At the PET-OMat-S (machine-learned potential) level, orthorhombic B2Al3N5 (space group No. 44) shows an elastic Debye temperature of 1103 K.
At the DFT (PBEsol) level, tetragonal HgMgS2 (space group No. 122) shows an elastic Debye temperature of 212.5 K.
According to DFT (PBEsol), monoclinic In2MgS2Te2 (space group No. 5) has an elastic Debye temperature of 187.0 K.
At the DFT (PBEsol) level, monoclinic BiGaS2 (space group No. 13) shows an elastic Debye temperature of 216.9 K.
As measured, TiSi2 (Fddd) has a Debye temperature of 727 K (single crystal, from elastic constants, Hill average of Nakamura's measured single-crystal elastic constants). According to r2SCAN meta-GGA, C54 titanium disilicide has an elastic Debye temperature of 742.5 K.